DFT results

hexagonal HfNiGa (space group P-62m)
functional: r2SCAN meta-GGA
unscreened Drude ħω_p: 3.05 eV
smallest principal value of unscreened ħω_p: 0.80 eV
lowest plasmon frequency: 17.01 eV
solar-weighted absorptance of an optically thick sample: 45 %
visible light transmittance of a 10 nm film: 16 %
width of the hyperbolic region: 0.46 eV

Sr2Ir2In3 (space group C2/m)
functional: r2SCAN meta-GGA
interband part of Im ε(ω) at a photon energy of 0.5 eV: 57
interband part of Im ε(ω) at a photon energy of 0.75 eV: 39
interband part of Im ε(ω) at a photon energy of 1 eV: 31
interband part of Im ε(ω) at a photon energy of 1.25 eV: 28
interband part of Im ε(ω) at a photon energy of 1.5 eV: 20
interband part of Im ε(ω) at a photon energy of 2 eV: 11

orthorhombic BaCuV2O7 (space group Pnma), 600 K
functional: r2SCAN meta-GGA
lattice thermal conductivity κ_L in the a direction: 0.95 W/m-K
κ_L,b: 2.2 W/m-K
κ_ph ∥ c: 1.7 W/m-K

monoclinic Cr2TiS4 (space group C2/m)
functional: r2SCAN meta-GGA
average volume per atom: 17.5 A^3/atom

orthorhombic Hg2CdTe3 (space group Imm2)
functional: r2SCAN meta-GGA
remark: doubtful: the gap is so narrow that the bands may be crossed or inverted
theoretical direct band gap: 0.025 eV

monoclinic K2Cd(N3)4 (space group C2/m)
functional: r2SCAN meta-GGA
n(K 3p) per atom summed over filled states: 6.0
normalized first moment of the occupied K 3p projected density of states about the VBM: -12.30 eV
n(Cd 4d) per atom summed over filled states: 10
normalized first moment of the occupied Cd 4d projected density of states about the VBM: -7.21 eV
n(N 2p) per atom summed over filled states: 3.3
normalized first moment of the occupied N 2p projected density of states about the VBM: -4.42 eV

tetragonal cerium disilicide (CeSi2) (space group I41/amd)
functional: r2SCAN meta-GGA
d ln M/d ln V: 1.27
hydrostatic bulk modulus: 76.9 GPa

Nb3Sn (space group P4/mmm)
functional: r2SCAN meta-GGA
largest site-resolved magnetic moment: 0.73 Bohr magnetons
volume magnetization μ_0M: 0.00 T
modulus of the electron spin polarization P(E_F): 0.00 %
energetic preference for ferromagnetism over the lowest-lying alternative ordering: -22.1 meV per magnetic atom

orthorhombic BaBr2·H2O (space group Pnma)
functional: r2SCAN shifted to the HSE06 gap
direct absorption edge (α = 1 μm⁻¹): 5.76 eV
theoretical blueshift of the absorption onset from the bandgap: 0.10 eV
direct absorption edge (α = 10 μm⁻¹): 6.43 eV
α_direct at λ = 589 nm: 0.00 per μm
η_max of an ideal 0.5 μm thick solar cell (direct transitions only): 0.0 %

tetragonal La2Mn3ZnGe4 (space group P-4m2)
functional: r2SCAN meta-GGA
elastic stiffness constant C11: 161 GPa
elastic stiffness constant C12: 35.5 GPa
elastic stiffness constant C13: 50.0 GPa
elastic stiffness constant C33: 126 GPa
elastic stiffness constant C44: 60.0 GPa
elastic stiffness constant C66: 55.0 GPa

chalcopyrite silver thioaluminate
functional: MS0
formation enthalpy: -0.86 eV atom⁻¹

triclinic C20H10F8O4 (space group P-1)
functional: rVV10
remark: doubtful
hole effective mass (harmonic mean over directions): 3.075 mₑ

tetragonal Rh9Ir2Pd (space group P4/mmm)
functional: r2SCAN meta-GGA
reflectance at a wavelength of 450 nm: 77 %
reflectance at a wavelength of 550 nm: 81 %
reflectance at a wavelength of 633 nm: 82 %
reflectance at a wavelength of 650 nm: 82 %

KNbS2 (space group P-6m2)
functional: r2SCAN+rVV10
crystallographic density D_x: 4.09 g/cm^3
E_compound − E_competing phases: 6 meV atom⁻¹
cohesive energy: 4.88 eV atom⁻¹

orthorhombic PtAu2Bi4 (space group Cmmm)
functional: r2SCAN+rVV10
width of the hyperbolic region: 0.00 eV
average interband ε₂ between 800 and 2500 nm: 37

melt-quenched amorphous Al25O62.5Si12.5, Ag_{i} center
functional: HSE06 hybrid DFT
remark: this method missed its lab check; a learned potential made the glass; HSE06 spreads holes too much in silica; only 3 of 6 sites gave a value
site-to-site standard deviation of the vertical transition level (+2 → +1) relative to the valence band maximum: 0.23 eV

CuNb4Se8 (space group C2/m)
functional: r2SCAN+rVV10
average interband ε₂ between 800 and 2500 nm: 6.5

BaSr8Ca4, thin (100)-oriented layer, thickness t ≈ 7 Å (ordered-cell indices)
functional: DFT (PBEsol)
lattice parameter a: 5.828 Å
cell length b: 14.76 Å
nearest-neighbor distance averaged over all atoms: 3.942 Å
thickness between the outermost atoms: 6.666 Å

triclinic C4H20B20Te4 (space group P-1)
functional: r2SCAN+rVV10
G: 7.0 GPa
elastic modulus: 17.5 GPa
Poisson's ratio σ: 0.25
crystallographic density D_x: 2.46 g/cm^3
hydrostatic bulk modulus: 11.1 GPa
universal anisotropy: 2.0

monoclinic BaPtP2 (space group P2/m)
functional: HSE06 hybrid DFT
theoretical energy gap including spin-orbit interaction: 0.00 eV

cubic MoNi7 (space group Fm-3m), biaxial ε_∥ = -1.5%, (001) plane
functional: DFT (PBEsol)
magnetic moment: 0.17 μB/atom

monoclinic Pb2Nb2O3(SeO3)4 (space group C2/c)
functional: r2SCAN shifted to the HSE06 gap
static refractive index n(0): 2.04
high-frequency dielectric constant: 4.17
index of refraction at 589 nm: 2.10
optical anisotropy Δn in the long-wavelength limit: 0.058
birefringence (λ = 589 nm): 0.066
Abbe coefficient: 23

Ru2SeS3 (space group P21), (001) surface, ending in SeS over 2 Ru
functional: r2SCAN meta-GGA
energy of filled surface states above the top of the valence band: 0.14 eV
azimuthally averaged tensile surface stress: 0.8 N/m

hexagonal nickel monogermanide (NiGe) (space group P63/mmc)
functional: PET-OMat-S (machine-learned potential)
average volume per atom: 14.1 A^3/atom
experiment: NiGe (Pnma): volume = 13.40 Å³/atom (diffraction)

tetragonal PdNiIn (space group P4/nmm), lattice fixed to that of PdNiGe
functional: HSE06 hybrid DFT
lowest Γ-point phonon frequency excluding acoustic modes (imaginary reported as negative): 59.53 1/cm

orthorhombic RbCuMgSe2 (space group Cmme)
functional: r2SCAN+rVV10
magnitude of C_Q(Cu): 52.0 MHz
highest zero-field quadrupole resonance frequency of the Cu nuclei: 26.6 MHz
zz component of the Mg electric-field-gradient tensor in its principal axis system: 0.75 ×10²¹ V/m²
EFG asymmetry parameter η at the Mg site: 0.07
magnitude of C_Q(Mg): 3.63 MHz
highest zero-field quadrupole resonance frequency of the Mg nuclei: 1.09 MHz

Cu2ZnGeSeS3 (space group Cm)
functional: DFT (PBEsol)
bulk modulus B: 81 GPa

ZrCuSi (space group Pnma), neutral Si vacancy, Si-rich
functional: r2SCAN meta-GGA
unrelaxed defect formation energy: 3.56 eV
Δμ_tot: 0.0 Bohr magnetons

tetragonal Rh3Sn (space group I4/mmm)
functional: vdW-DF3-opt2
electronic DOS in a window of about ±0.2 eV centered on the Fermi energy: 1.320 states/eV per atom
mean Fermi velocity ⟨v_F⟩: 2.045 10⁵ m/s

orthorhombic SiS2 (space group Ibam), Al on Si's site
functional: r2SCAN+rVV10 with HSE06 band edges
number of unpaired electrons per defect of charge 0: 1
number of unpaired electrons per defect of charge -1: 0.00

triclinic C26H18Cl2N2Pd (space group P-1)
functional: r2SCAN+rVV10
m_e* at 8° from a: 1.6 mₑ
m_e* at 24° from b: 2.8 mₑ
electron m* at 13° relative to the a–b plane normal: 8.3 mₑ

triclinic C15H11IO2S (space group P-1)
functional: r2SCAN+rVV10 shifted to the HSE06 gap
static refractive index n(0): 1.92
high-frequency dielectric constant: 3.68
index of refraction at 589 nm: 2.01
optical anisotropy Δn in the long-wavelength limit: 0.547
birefringence (λ = 589 nm): 0.684
Abbe coefficient: 12